First-principles data

crystal  space group  case  functional  remark  result  observed
Sc$_{5}$Ge$_{2}$As  I4/mcm  -  r2SCAN  -  electron population outside the atomic regions per formula unit 0.33  -
wurtzite CdS  P6$_{3}$mc  ε_[1-100] = -1.5%, uniaxial  HISS+SOC  -  volume 24.9 A^3/atom  unstrained CdS (P63mc): volume = 25.12 Å³/atom (diffraction)
MoCr2Ge  Ama2  -3% biaxial strain in the (010) plane  r2SCAN  -  longest Mo–X distance (X = first-shell neighbor) 2.932 Å; strain perpendicular to the (010) plane 2.596 %  -
Sc$_{2}$SiTe  R-3m  -  AM05  without LO-TO splitting  highest Γ-point phonon frequency 320 cm^-1  -